Calculated properties

Q: What does HSE give for WBO4 in I4_1/amd?
A: The K_HSE06 is 288 GPa, the HSE06 shear modulus G is 138 GPa and the E (HSE06) is 358 GPa.

Q: What does r²SCAN give for Ni6GeAs in P4/mmm?
A: The mean Bader charge on nickel atoms is -0.01 e, the mean Bader charge on germanium atoms is 0.21 e and the mean Bader charge on arsenic atoms is -0.16 e.

Task: estimate the r²SCAN result for amorphous As49Se28S23 (at.%) (remark: a learned potential made the glass).
Answer: static dielectric constant 10.5

Q: What does r²SCAN give for SrZn2Al4 in Cmmm?
A: The elastic tensor component C44 is 50.6 GPa, the elastic tensor component C55 is 41.9 GPa and the elastic tensor component C66 is 45.4 GPa.

Task: estimate the r2SCAN + SOC result for Tl2Sn2S3 in C2/c.
Answer: r2SCAN E_g w/ SOC 0.78 eV

Task: estimate the LDA result for Ta4AlC3 MAX phase.
Answer: average volume per atom 12.4 Å³ per atom
In the lab, it shows a volume of 12.64 Å³/atom (293 K, diffraction).

Task: estimate the r2SCAN+rVV10 shifted to the HSE06 gap result for C21H13N3O2 in P-1.
Answer: real part of the refractive index at 589 nm with the electric field 32° off the a axis 1.71, refractive index for 589 nm light polarised at an angle of 42° to the b-axis 2.15 and refractive index at 589 nm at 12° to the c axis 2.39

Q: What does r²SCAN give for RhAsSe in Pca2_1?
A: The hull distance is 0.0 meV per atom, the cohesive energy (E_coh) is 4.29 eV atom⁻¹ and the density is 8.01 g/cc.
In experiments on RhAsSe (pyrite-type derivative), the density is 8.16 g/cm³ (298 K, X-ray density).

Task: estimate the r2SCAN+D3(BJ) result for Bi3SbS3Te3 in Pm (-0.8% uniaxial deformation along [010]).
Answer: strain energy E_s 0.424 meV per atom and axial stress under uniaxial loading (tensile positive) -0.563 GPa

Q: What does r2SCAN+rVV10 give for Cs3InSb2 in Ibam?
A: The calculated smallest direct gap is 0.94 eV and the calculated E_gap with SO coupling is 0.90 eV.

Q: What does r2SCAN+rVV10 give for Y5InTe4 in I4/m?
A: The reflectance at 450 nm is 29 %, the reflectance at 550 nm is 36 %, the reflectance at 633 nm is 38 % and the reflectance at 650 nm is 39 %.

Q: What does r2SCAN+rVV10 give for Ba2AsTe5 in Cm?
A: The 5d-projected local density of states at the Fermi level per eV per barium atom is 0.082, the 4s-projected local density of states at the Fermi level per eV per arsenic atom is 0.10, the 4p-projected local density of states at the Fermi level per eV per arsenic atom is 0.28, the 5s-projected local density of states at the Fermi level per eV per tellurium atom is 0.023 and the 5p-projected local density of states at the Fermi level per eV per tellurium atom is 0.29.

Q: What does r2SCAN with HSE06 band edges give for interstitial Al in AlTaO4 in I41md (remark: further charges may be stable)?
A: The (2+/3+) level relative to the valence band maximum is 3.50 eV and the (2+/3+) level's depth below the conduction band minimum is 0.78 eV.

Q: What does r²SCAN give for Sr3Mg2Cu2P4 in P-3m1 (temperature: 300 K)?
A: The phonon frequency below which 50% of the heat is carried is 70 cm-1 and the phonon frequency below which 90% of the heat is carried is 178 cm-1.

Task: estimate the r²SCAN result for La2CoIr3As4 in P-4m2.
Answer: mean Bader charge on lanthanum atoms 1.60 e, mean Bader charge on cobalt atoms 0.16 e, mean Bader charge on iridium atoms -0.82 e and mean Bader charge on arsenic atoms -0.22 e

Task: estimate the BEEF-vdW result for ZrAlC2 in P4/mmm.
Answer: lowest zone-center optical phonon frequency (negative if imaginary) 103.3 cm-1

Q: What does r²SCAN give for NiCoSi4 in R-3m (in the unit cell of IrCoSi4)?
A: The calculated bandgap is 0.00 eV.

Task: estimate the PBEsol+DMFT at 600 K with a fixed double counting, paramagnetic result for Chevrel phase InMo6Se8 in R-3.
Answer: gap in the paramagnetic DMFT spectral function 0.0 eV, DMFT mass renormalization 1.10, linear specific-heat coefficient γ (DMFT, per f.u.) 28.4 mJ/(mol K²), largest single-axis instantaneous local moment from dynamical mean-field theory 1.73 Bohr magnetons and largest dynamically screened local magnetic moment along a single axis in the paramagnetic phase (DMFT) 0.10 Bohr magnetons
Measurements on it find a band gap of 0 eV (Mo6PbS8 type, a metal, no gap).

Q: What does r2SCAN with HSE06 band edges give for interstitial magnesium in magnesium orthotellurate (Mg3TeO6) in R-3 (remark: further charges may be stable)?
A: The (+/2+) level relative to the valence band maximum is 4.16 eV, the (+/2+) level's depth below the conduction band minimum is 0.94 eV, the (0/+) level relative to the valence band maximum is 4.16 eV and the (0/+) level's depth below the conduction band minimum is 0.94 eV.

Task: estimate the r2SCAN+rVV10 result for RbNa2LiI4 in Cmcm.
Answer: V_zz(Rb) 0.39 ×10²¹ V/m², η_Q(Rb) 0.94, size of the Rb NMR quadrupolar coupling C_Q 1.26 MHz, highest pure quadrupole resonance frequency of rubidium 0.719 MHz, V_zz(Na) 0.192 ×10²¹ V/m² and η_Q(Na) 0.26

Q: What does r²SCAN give for LaTiAsO in P4/nmm?
A: The width of the photon-energy range with hyperbolic dispersion is 0.49 eV and the avg. Im ε_inter for λ from 800 to 2500 nm is 4.5.

Task: estimate the r²SCAN result for Ba2InHfO6 in Fm-3m.
Answer: Curie temperature 150 K, MFA critical temperature T_c 182 K, paramagnetic Curie temperature θ_p 182 K and spin-wave bandwidth 746 meV

Task: estimate the r2SCAN+rVV10 result for Na2B2O4(OH)4·6H2O in P-1.
Answer: formation energy from the elements -1.31 eV atom⁻¹
In experiments on it, the formation enthalpy is -504.8 kcal/mol for NaBO3(H2O)4 (298 K).

Task: estimate the GGA-PBEsol result for nickel substituting for cobalt in D019 WCo3 in P6_3/mmc (1-in-18 replacement).
Answer: density of states within about 0.4 eV of the Fermi energy 0.825 states/eV per atom, spin polarisation near the Fermi level -5.43 %, total spin moment per cell 4.165 Bohr magnetons and largest on-site spin moment 0.343 Bohr magnetons